First-principles data

PBEsol gives PbSiGe6 (I-4, no. 82) ((001) plane strained biaxially by +3%, remaining dimensions unchanged) (remark: without LO-TO splitting) a top optical phonon of 324 cm-1.

PBEsol predicts that Ti4N3 (Cmmm, no. 65) (under uniaxial strain of -2.25% in the [010] direction) (remark: without LO-TO splitting) has a top optical phonon of 661 cm-1.

r²SCAN+rVV10 predicts that Ba6TeS4 (Cmcm) (remark: without LO-TO splitting) has a top optical phonon of 219 cm-1.

PET-MAD-S 1.6 (machine-learned potential) predicts that Sn5In7 (Pmm2, no. 25) (remark: doubtful: it relaxed to a cell whose proportions differ from the given one's by over 8%; without LO-TO splitting) has a top optical phonon of 106 cm-1.

MACE-MPA-0 (machine-learned potential) predicts that hexagonal lanthanum oxysulfide (P-3m1, no. 164) ((0001) biaxial strain, ε = +3%) (remark: without LO-TO splitting) has a top optical phonon of 394 cm-1.

PBEsol predicts that In3AlSe6 (R3) (+1.5% biaxial strain in the (0001) plane, other dimensions held) (remark: without LO-TO splitting) has a top optical phonon of 247 cm-1.

BEEF-vdW gives 2H-niobium disulfide ((0001) biaxial strain, ε = +1.2%) (remark: without LO-TO splitting) a top optical phonon of 374 cm-1. When unstrained NbS2 (3-layer polytype, R3m) is measured, the highest zone-centre phonon is 450 cm⁻¹ (Raman spectroscopy).

r2SCAN gives InAuZr (F-43m, no. 216) (remark: without LO-TO splitting) a top optical phonon of 175 cm-1.

PBEsol predicts that Ag4KCs3O4 (P1, no. 1) (remark: without LO-TO splitting) has a top optical phonon of 521 cm-1.

PBEsol predicts that CrB4 (chromium tetraboride) (Immm, no. 71) (under uniaxial strain of +0.8% in the [100] direction) (remark: without LO-TO splitting) has a top optical phonon of 958 cm-1.

MACE-MPA-0 (machine-learned potential) gives Co3Ba2S5 (Cmmm, no. 65) (remark: not the ground state; doubtful: it relaxed to a cell whose proportions differ from the given one's by over 8%; without LO-TO splitting) a top optical phonon of 348 cm-1.

PBEsol predicts that wurtzite zinc oxide (remark: without LO-TO splitting) has a top optical phonon of 530 cm-1. In the lab, it shows a highest zone-centre phonon of 551.7 cm⁻¹ (single crystal, 10 K, inelastic neutron scattering).

LDA predicts that YTeBr (Pmmn, no. 59) ((001) biaxial strain, ε = -1%) (remark: without LO-TO splitting) has a top optical phonon of 207 cm-1.

r2SCAN predicts that Li2B2S5 (Cmcm, no. 63) (remark: without LO-TO splitting) has a top optical phonon of 972 cm-1.

r²SCAN+U predicts that PtCuLa4Ba2O10 (Cmmm, no. 65) (remark: without LO-TO splitting) has a top optical phonon of 698 cm-1.

r²SCAN+rVV10 gives RbSmS2 (R-3m) (remark: without LO-TO splitting) a top optical phonon of 269 cm-1.

rVV10 gives C12H11Cl3CoN6 (P-1, no. 2) (P = 1 GPa) (remark: without LO-TO splitting) a top optical phonon of 3246 cm-1.

PBEsol predicts that AlCo7 (Fm-3m, no. 225) (under uniaxial strain of +0.75% in the [001] direction) (remark: without LO-TO splitting) has a top optical phonon of 386 cm-1.

PBEsol predicts that CuSi2 (Fm-3m, no. 225) (remark: without LO-TO splitting) has a top optical phonon of 239 cm-1.

r2SCAN gives SnCu2Te3 (Imm2, no. 44) (P = 6 GPa) (remark: without LO-TO splitting) a top optical phonon of 215 cm-1.

r2SCAN predicts that Al2Se4O11 (Pc, no. 7) (remark: without LO-TO splitting) has a top optical phonon of 913 cm-1.

PBEsol gives VNbCs2S4 (P-6m2, no. 187) (remark: without LO-TO splitting) a top optical phonon of 413 cm-1.

GAM gives CaS3 (Aea2) (remark: without LO-TO splitting) a top optical phonon of 541 cm-1.

HISS predicts that NiCo3 (Pm-3m, no. 221) (remark: doubtful: the cell isn't fully relaxed; without LO-TO splitting) has a top optical phonon of 299 cm-1.

PBEsol gives Si3C2Ge (I-4m2, no. 119) (remark: without LO-TO splitting) a top optical phonon of 733 cm-1.

PBEsol predicts that BiNa2Cs (Pmmn, no. 59) (P = 3 GPa) (remark: doubtful: the result may have an error that comes from the set-up or the analysis; without LO-TO splitting) has a top optical phonon of 175 cm-1.

r2SCAN predicts that half-Heusler IrTaGe (remark: without LO-TO splitting) has a top optical phonon of 208 cm-1.

PBEsol predicts that Mn4Ce4SiGe3 (I4mm, no. 107) (P = 20 GPa) (remark: without LO-TO splitting) has a top optical phonon of 423 cm-1.

r2SCAN gives InBi (P4/nmm) (+1.6% biaxial strain in the (001) plane) (remark: doubtful: it relaxed to a cell whose proportions differ from the given one's by over 8%; without LO-TO splitting) a top optical phonon of 131 cm-1.

r2SCAN predicts that CoTiP (Pnma, no. 62) (remark: without LO-TO splitting) has a top optical phonon of 436 cm-1.

MACE-MPA-0 (machine-learned potential) predicts that ZnCdMgTe3 (P63mc, no. 186) (remark: without LO-TO splitting) has a top optical phonon of 254 cm-1.

r²SCAN+U predicts that MoMnBaO6 (P312, no. 149) (remark: without LO-TO splitting) has a top optical phonon of 768 cm-1.